Simulation summary

Q: What does r2SCANh give for wurtzite magnesium telluride (P63mc)?
A: The formation energy is -1.11 eV per atom.
In the lab, it shows a formation enthalpy of -208 kJ/mol, or -1.08 eV/atom (powder, tabulated experimental enthalpy).

Q: What does VASP (PBE, initial state) give for a surface with HO–Si(O)(O)–Si–F dimers under +0.5% strain?
A: The O 1s shift is -0.30 eV and the Si 2p shift of the right atom is 0.62 eV.

Task: estimate the PBEsol+DMFT at 600 K result for LiMnCl3 (R-3) (double counting: following, kelvin: 600).
Answer: mean lasting moment of the Mn atoms by DMFT 4.9 μB

Task: estimate the PBE+D3(BJ) result for a 2D form of 4H(b)-tantalum(IV) selenide (layer count 3) (remark: doubtful).
Answer: cleavage energy 0.68 J/m²

Q: What does r2SCAN meta-GGA give for IrRhO4 (I41md) (remark: the magnetic order is undecided)?
A: The largest atomic moment is 0.09 μB, the magnetisation is 0.05 T, the size of the spin polarisation at Fermi level is 8 % and the lead of parallel spins over the best other order is 1.2 meV per magnetic atom.

Task: estimate the WC result for HfNiGe (F-43m).
Answer: bulk modulus 158 GPa

Q: What does DFT (PBE) give for K2SO4 (Cmc21)?
A: The volume is 17.9 Å³ per atom.
As measured, K2SO4 (Pnma) has a volume of 15.17 Å³/atom (15 K, diffraction).

Task: estimate the DFT (PBEsol) result for AlBaSiH (Cm).
Answer: lattice constant c 5.071 Å, density 3.955 g/cm³ and mean distance from Al to its nearest neighbour 1.747 Å